Compound, Space group, System, lab value, Theory, Remark, Result
Mo0.57W0.43 glass, -, -, -, r2SCAN, a learned potential made the glass; some cells are partly ordered, mass density ρm 13.7 g/cm³
AsN9, P21/c, -, -, r²SCAN+rVV10, -, volume per atom 13.6 Å^3/atom
tavorite LiVPO4F, -, -, -, r²SCAN+U, -, Curie transition temperature 3.7 K; TMF 6.1 K; Curie-Weiss temperature θCW 6.1 K; bandwidth of the spin-wave dispersion 3.2 meV; spin-wave stiffness coefficient 5.0 meV Å²; exchange stiffness coefficient 0.05 pJ/m
ZrSc2LaO, P4/mmm, -, -, r2SCAN, -, average partial charge on lanthanum by Bader partitioning 0.41 e; average partial charge on scandium by Bader partitioning 1.14 e; average partial charge on zirconium by Bader partitioning -1.17 e; average partial charge on oxygen by Bader partitioning -1.52 e
quadruple perovskite CdBi2Cs4Cl12, -, -, -, r²SCAN and r²SCAN+rVV10, -, frequency of the highest polar LO mode 293 cm^-1
VSi2, Fddd, (100) plane strained biaxially by -1.5%, unstrained VSi2 (P6422): volume 12.82 Å³/atom (diffraction), SevenNet-l3i5 (machine-learned potential), -, volume per atom 12.5 Å^3/atom
Bi2Sn3Se6, P-31m, -, -, PBEsol, -, density of states within about 0.4 eV of the Fermi energy 0.156 states/eV per atom; Voigt–Reuss–Hill shear modulus 18.79 GPa; Hill Young's modulus EH 48.83 GPa; elastic stiffness coefficient c11 53.69 GPa; elastic stiffness coefficient c12 26.47 GPa; elastic stiffness coefficient c13 33.47 GPa
ZnCa4Sr, P4/mmm, -, -, r2SCAN, "metallic, and in good metals electrons carry most of the heat", Pugh ratio (K/G) 1.73; speed of longitudinal sound waves 3.92 km s⁻¹; shear sound velocity 2.24 km s⁻¹; average sound velocity 2.49 km s⁻¹; ΘD 219 K; minimum phonon thermal conductivity 0.41 W/mK
GaNi2S4, Fd-3m, -, -, OFR2, -, volume per atom 16.2 Å^3/atom
GaLu5S9, P-1, "Er-on-Lu substitution (ErLu), site multiplicity 2, Wyckoff letter i, coordinates 0.25, 0.49, 0.01", -, r²SCAN with HSE06 band edges, 4f levels left out, (0/1+) CTL above the VBM 0.10 eV; (0/1+) CTL below the CBM 2.66 eV
Lu2Ni21B6, Fm-3m, -, -, r2SCAN, "metallic, and in good metals electrons carry most of the heat", Pugh ratio (K/G) 2.54; speed of longitudinal sound waves 6.04 km s⁻¹; shear sound velocity 3.07 km s⁻¹; average sound velocity 3.44 km s⁻¹; ΘD 474 K; minimum phonon thermal conductivity 1.5 W/mK
Cr2CuO6, P42/mnm, -, -, r²SCAN+U+rVV10, -, volume per atom 9.4 Å^3/atom
ZnCuLa, Pmma, -, -, r2SCAN, -, lanthanum electric field gradient (Vzz) 2.37 ×10²¹ V/m²; asymmetry parameter of the electric field gradient at La 0.51; magnitude of the La quadrupole coupling constant 11.8 MHz; highest nuclear quadrupole resonance frequency of lanthanum 2.46 MHz; copper electric field gradient (Vzz) 7.77 ×10²¹ V/m²; asymmetry parameter of the electric field gradient at Cu 0.12
PdTiHf4, P4/mmm, -, -, r2SCAN, -, electron population outside the atomic regions per formula unit 0.21
Fe4U3Ge4, Immm, -, -, r2SCAN, -, crystallographic density Dx 10.49 g/cm³; energy relative to competing phases 8 meV/atom; cohesive energy (E_coh) 4.88 eV per atom; electronic DOS g(EF) 0.88 per eV per atom
Zn3MgSTe3, Amm2, -, -, PBEsol, -, heat of formation -0.51 eV per atom